Simulation summary

We ran DFT-r2SCAN on hexagonal-diamond germanium and found that its volume is 22.9 Å³/atom. Measurements on Ge (Fd-3m) find a volume of 22.63 Å³/atom (diffraction).